Computed values

Compound, Symmetry, Case, experiment, Theory, Remark, Result
TiHfSi, Ima2, -, -, DFT-PBEsol, -, minimum optical phonon frequency ω_min at the Γ point (imaginary modes negative) 119.0 cm-1
GaCuSr2O3S, P4/nmm, "Mn(Cu), in the growth that favours it most", -, r²SCAN with HSE06 band edges, further charges may be stable, formation energy for EF in the middle of the band gap 1.93 eV
KAmSiS4, P21, -, -, hybrid DFT (HSE06), -, calculated minimum direct energy gap 2.11 eV
UAg2CeO2Se2, P4mm, -, -, DFT (r2SCAN), -, Se 4p orbital occupancy per atom 4.7; DOS-weighted average of E − EF over occupied Se 4p states -4.45 eV
ordered SnS1.25Te0.75, P3m1, "Sb(S) (site 4 of 5), 1 in 15", -, HSE06+D3(BJ), -, mean density of states in a window of roughly ±0.4 eV centred on EF 0.231 states/eV per atom
ZnMnCl4, P2/m, -, -, r²SCAN+U+rVV10, -, max. atomic-sphere spin moment ms 4.48 μ_B
CrCdF6, R-3, -, volume = 13.42 Å³/atom (diffraction), LDA+U, -, volume per atom 12.2 Å³ per atom
IO2F (iodyl fluoride), P2_12_12_1, -, -, DFT (r2SCAN), signs depend on the cell's orientation, d14 coefficient for second-harmonic generation -6.99 pm/V
InSeS, C2/m, -, -, hybrid DFT (HSE06), -, calculated band gap 1.35 eV
Ga3Ho, P6_3/mmc, -, -, DFT (r2SCAN), -, holmium 5d density of states at the Fermi energy per eV per holmium atom 0.40; gallium 4s density of states at the Fermi energy per eV per gallium atom 0.078; gallium 4p density of states at the Fermi energy per eV per gallium atom 0.23
In2Ga3Bi2, C2/m, -, -, r²SCAN+rVV10, -, absolute value of the nuclear quadrupole coupling constant of bismuth 186 MHz; maximum bismuth nuclear quadrupole resonance (NQR) frequency 30.0 MHz
AuRbSe2, Cmcm, -, -, r²SCAN+rVV10, -, electron m* (∥ c) 0.26 m0; electron effective mass me* along the b direction 0.85 m0; conduction-band effective mass along a 1.8 m0